Calculated properties

Ga<sub>4</sub>GeSb<sub>2</sub>Te (#121) by r2SCAN+rVV10 => E_above_hull 5 meV/atom, cohesive energy E<sub>c</sub> 3.25 eV/atom, density 5.49 g/cm3, heat of formation with spin-orbit effects included -0.208 eV/atom
NiZn8Ga2 (C2/m) by DFT-r2SCAN => volume per atom 15.0 Å^3/atom
Sc3P2Se (P-3m1) by DFT-r2SCAN => plasma frequency ω<sub>p</sub> 3.72 eV, rms Fermi velocity ⟨v_F²⟩^(1/2) 6.59 ×10⁵ m/s, resistivity–mean free path product (ρλ) 23.8 ×10⁻¹⁶ Ω m², minimum plasma frequency 2.44 eV, maximum plasma frequency 4.22 eV, resistivity–mean free path product along the best axis 18.7 ×10⁻¹⁶ Ω m²
LuMnSi (#62) by DFT-r2SCAN => largest spin magnetic moment in an atom-centered sphere 3.49 μ_B, energy of the lowest competing magnetic order relative to the lowest altermagnetic order -13 meV per magnetic atom; vs experimental value: ordered moment = 2.18 μB (for Mn, 2 K, neutron diffraction)
TiWCr4 (F-43m) by DFT-r2SCAN => small-sphere absorption in water over the 400–700 nm range 7.8 μm²/μm³, small-sphere absorption in water over the 700–1350 nm range 2.5 μm²/μm³
Co<sub>3</sub>Ru<sub>4</sub>Cu<sub>5</sub> (#156) by rVV10 => N(E) within ~0.4 eV of E<sub>F</sub> 0.876 states/eV per atom, spin polarisation of the electronic states near the Fermi level -25.52 %, maximum spin magnetic moment on a single atom 1.653 μ_B
a-Te<sub>0.45</sub>S<sub>0.34</sub>Ge<sub>0.21</sub> by r2SCAN+rVV10 (remark: a learned potential made the glass) => density 4.402 g/cm3, elastic modulus 19.204 GPa, CN_avg 2.487, average nearest-neighbor bond length 2.474 Å, energy of formation -0.097 eV/atom
Ba<sub>2</sub>RhO<sub>4</sub> (#139) by DFT-r2SCAN => single-crystal elastic constant C11 191 GPa, single-crystal elastic constant C12 119 GPa, single-crystal elastic constant C13 67.0 GPa, single-crystal elastic constant C33 192 GPa, single-crystal elastic constant C44 42.8 GPa, single-crystal elastic constant C66 67.9 GPa
Hf5Ta (P-62m) by DFT-HSE06 => lowest q = 0 optical phonon frequency ν<sub>opt</sub> (minus sign if imaginary) 84.18 cm^-1
CaYbAsBr (#160) by r2SCAN+rVV10 => ρλ along the worst axis 273 ×10⁻¹⁶ Ω m²
LaAg<sub>3</sub>F<sub>6</sub> (#14) by r2SCAN shifted to the HSE06 gap => n<sub>∞</sub> 1.75, high-frequency relative permittivity 3.07, refractive index at a wavelength of 589 nm 1.78, optical anisotropy Δn in the long-wavelength limit 0.030, Δn(589 nm) 0.036, Abbe number 32
Re(0001) on a Ta<sub>3</sub>N<sub>5</sub>(110) (pseudobrookite type) substrate by r2SCAN+rVV10 => interfacial separation 1.41 Å